Crystal, Space group, System, experiment, Method, Result
VRu3Si2, P4/mmm, -, -, DFT (r2SCAN), bare Drude plasma energy 4.35 eV; smallest eigenvalue of the unscreened plasma frequency tensor 2.27 eV; solar absorptance at zero transmittance 47 %; VLT (10 nm film) 19 %; width of the hyperbolic frequency range 0.22 eV; mean imaginary part of the interband dielectric function from 800 to 2500 nm 19
MgBa2AsP, Cmc2_1, -, -, DFT (r2SCAN), minimum matching area on 4H-SiC(0001) within 2% lattice mismatch 74 Å²; misfit strain for the best simple match to 4H-SiC(0001) 23.5 %
ordered Ga0.875Al0.125P, F-43m, Mg_Al, -, DD-RSH-CAM, acceptor ionization energy (0/-1) 0.07 eV; E_CBM - E(0/-1) 2.27 eV
ordered Si0.5Ge0.125Sn0.375, R3m, +2% biaxial strain in the (0001) plane, -, DFT (r2SCAN), lowest optical-branch frequency at the BZ center (negative for an imaginary mode) 38.94 cm^-1
(100) ZnTl2SiTe4 surface, I-42m, -, -, DFT (r2SCAN), E_surf 0.2 J m-2
Ca3PbH2, Cmcm, -, "a = 8.937, b = 11.47, c = 5.255 Å (296 K, diffraction, on the paper's own axes)", DFT (r2SCAN), cell parameter a 8.896 Å; cell length b 11.43 Å; cell length c 5.271 Å; theoretical density 4.083 g/cm³; average nearest-neighbour interatomic distance 2.423 Å; shortest interatomic distance 2.238 Å
CmFeAsO, P4/nmm, -, -, DFT (r2SCAN), electron effective mass mn* (density of states) 5.6 m0; effective density of states in the conduction band at 300 K 3.3e+20 cm⁻³; ΔE to next CB (same spin) 0.00 eV; hole effective mass 0.71 m0; effective hole mass for density of states calculations 1.0 m0; effective density of states in the valence band at 300 K 2.6e+19 cm⁻³
GeSeS, I2_12_12_1, -, -, r2SCAN+rVV10, E_f -0.3 eV/atom
Zn5O4, Pmc2_1, -, -, DFT (r2SCAN), theoretical density 5.87 g/cm³; E_hull (compound itself excluded from the hull) 28 meV/atom; crystal binding energy relative to isolated atoms 3.51 eV/atom; N(EF) 0.04 per eV per atom
GaAuO2, P6_3/mmc, temperature: 300, -, Boltzmann equation in the hybrid HSE06, "direction-averaged lattice thermal conductivity κ_lat at 300 K from the HSE06 phonon BTE 23.67 W m⁻¹ K⁻¹; κL along the lowest-κL direction (HSE06, 300 K) 19.79 W m⁻¹ K⁻¹; lattice thermal conductivity anisotropy κ_max/κ_min at 300 K (HSE06) 1.6; average frequency-normalised phonon broadening at 300 K at the HSE06 level 1.5 %; off-diagonal share of the lattice thermal conductivity at 300 K in an HSE06 BTE calculation 0.66 %"
Ti3PtC, R-3c, -, -, DFT (r2SCAN), titanium 3d density of states at the Fermi energy per eV per titanium atom 0.41; platinum 5d density of states at the Fermi energy per eV per platinum atom 0.099; carbon 2p density of states at the Fermi energy per eV per carbon atom 0.046
In2SiS3, P-1, -, -, r2SCAN + SOC, "thermoelectric power of the undoped crystal along its lowest-resistivity direction at 900 K -211 μV K⁻¹; intrinsic Seebeck coefficient along the second most conductive axis at 900 K 106 μV K⁻¹; S (undoped, third-best conducting axis, 900 K) -289 μV K⁻¹"